Simulation summary

Within r2SCAN, Y₆Rh₅Au (No. 65) is found to have a CIE 1976 lightness of 72, an a* of 9, a CIE b* of 10 and a chroma C* of 13.
LaIr₃Ga₄ (No. 123) was studied in r2SCAN, where its Fermi-level density of states g(EF) in the presence of SOC equals 0.61 per eV per atom.
Within PBEsol+SOC, Ca₄PtZn₃ (No. 25) is found to have an electron-phonon interaction constant λel-ph of 0.38, a share of the total EPC constant due to the three lowest-frequency phonon branches of 27 %, a SC transition temperature (Tc) of 0.11 K, an anisotropic Tc of 0.15 K, a McMillan superconducting critical temperature of 0.14 K and a superconducting transition temperature from the Allen–Dynes formula of 0.14 K.
Within r²SCAN+U, Ba₄CaMn₂MoO₁₂ (No. 160) (at T = 300 K) is found to have a 50% thermal conductivity accumulation frequency of 54 1/cm and a 90% thermal conductivity accumulation frequency of 290 1/cm.
Within r2SCAN, La₅AgPb₃ (No. 193) is found to have an elastic constant C11 of 95.2 GPa, an elastic constant C12 of 40.8 GPa, an elastic constant C13 of 30.8 GPa, an elastic constant C33 of 67.5 GPa and an elastic constant C44 of 26.4 GPa.
Within HSE06, a sheet of HfTiSnS₆ (remark: doubtful) is found to have an E_vac − E_CBM of 5.59 eV.
TaWMo₂Se₈ (No. 187) (+1.5% (0001) biaxial strain) was studied in rev-vdW-DF2, where its volume per atom equals 21.4 Å³/atom.
Geᵢ in GST124 (GeSb₂Te₄) (No. 160) (in the growth environment that most promotes this defect) was studied in r²SCAN+rVV10 with HSE06 band edges (remark: further charges may be stable), where its defect formation enthalpy with the Fermi energy at midgap equals 1.91 eV.
Within r2SCAN, RhIr₂Zn₈ (No. 71) is found to have a (ρλ)_max (worst transport axis) of 37.7 ×10⁻¹⁶ Ω m².
K₂HfRuO₆ (No. 225) was studied in r2SCAN, where its density equals 5.961 g/cm³, its average nearest-neighbor distance ⟨dNN⟩ equals 2.113 Å, its a-axis length equals 7.967 Å and its average nearest-neighbor distance at the 6-coordinate Hf site equals 2.065 Å.
K₄Li₃Tl₂Ga₃F₁₈(112̄0) (No. 166) was studied in r2SCAN, where its specific surface energy equals 0.37 J m⁻².
Within PET-OMAD-S+D3(BJ) (machine-learned potential), Al₂Te₅ (No. 36) (+2% (001) biaxial strain) (remark: without LO-TO splitting) is found to have a highest-frequency Γ mode without LO–TO splitting of 370 1/cm.
a TiO₂(101) (I4₁/amd)/CsCuO(110) heterostructure was studied in r²SCAN+rVV10 with HSE06 band edges, where its valence band step from CsCuO to TiO₂ equals -2.79 eV and its conduction band step from CsCuO to TiO₂ equals -1.38 eV.
Ti₄Mo₃Ir (No. 47) was studied in r2SCAN, where its intraband plasma frequency equals 5.99 eV, its rms band velocity at the Fermi level equals 4.32 ×10⁵ m/s, its ρλ equals 6.66 ×10⁻¹⁶ Ω m², its ωp,min equals 4.91 eV, its largest principal value of ωp equals 7.25 eV and its resistivity–mean free path product along the best axis equals 4.50 ×10⁻¹⁶ Ω m².
Rh₂Te (No. 62) was studied in r2SCAN, where its Fermi-level DOS projected onto Rh 4d orbitals (per eV per Rh atom) equals 0.29, its Fermi-level DOS projected onto Te 5s orbitals (per eV per Te atom) equals 0.021 and its Fermi-level DOS projected onto Te 5p orbitals (per eV per Te atom) equals 0.15.
Within r2SCAN, C36 TiCr₂ (No. 194) is found to have a density of states at the Fermi level of 0.52 per eV per atom.
In₃C (No. 14) was studied in r2SCAN, where its volume per atom equals 22.6 Å³/atom.
Within r2SCAN, Na₃Y(CO₃)₃ (No. 40) is found to have a mean vibrational wavenumber of the Na sublattice of 192 1/cm, a mean vibrational wavenumber of the Y sublattice of 185 1/cm, a mean vibrational wavenumber of the C sublattice of 1013 1/cm and a mean vibrational wavenumber of the O sublattice of 503 1/cm.
Within r2SCAN, Pt₂RhSn (No. 123) is found to have a G of 91.9 GPa, a modulus of elasticity in tension of 243 GPa, a Poisson ratio of 0.32, a density of 16 g/cm³, a modulus of hydrostatic compression of 225 GPa and an A^U of 0.12.
Within HSE06, Ga4HCl6 (Pmn21) is found to have a calculated smallest direct gap of 4.36 eV and a calculated band-gap energy (incl. SOC) of 4.25 eV.
ScAu₄ (No. 87) (+0.8% axial strain in the [110] direction) was studied in PBEsol, where its wavenumber of the lowest-lying optical phonon at the Brillouin zone centre (negative if imaginary) equals 77.25 1/cm.
Within r²SCAN+U shifted to the HSE06 gap, EuCoTeO₆ (No. 163) is found to have an energy at which direct absorption first reaches 1 per micrometre of 2.77 eV, a calculated optical absorption onset relative to Eg of 0.02 eV, an energy at which direct absorption first reaches 10 per micrometre of 2.81 eV, a direct-transition absorption coefficient α(589 nm) of 0.00 per μm and an ideal solar cell efficiency η (thickness L = 0.5 μm, direct absorption) of 7.5 %.
SnAsTe3 (P21/m) was studied in PBEsol, where its calculated bandgap equals 0.00 eV.
Within r2SCAN, cubic Rb2GeF6 (Fm-3m) is found to have a volume per atom of 17.1 Å³/atom. Experimentally, Rb2GeF6 (P63mc) has a volume of 16.35 Å³/atom (diffraction).